Simulation summary

We ran hybrid DFT (HSE06) on open-framework silicon (Si24) (strained +1.12% in shear between [010] and [100]) and found that its computed electronic band gap is 1.06 eV. Measurements on unstrained Si (Cmcm) find a band gap of 1.29 eV (powder, optical absorption edge).

We ran HSEsol on a (010)-oriented KAuSe surface in Cmcm (16.3 Å thick) and found that its computed electronic band gap is 2.76 eV.

When Ba3Fe2PtO9 in P6_3mc is calculated with DFT (r2SCAN), the computed electronic band gap is 0.95 eV.

When Sc2NiRu in P4/mmm is calculated with DFT (r2SCAN), the computed electronic band gap is 0.00 eV.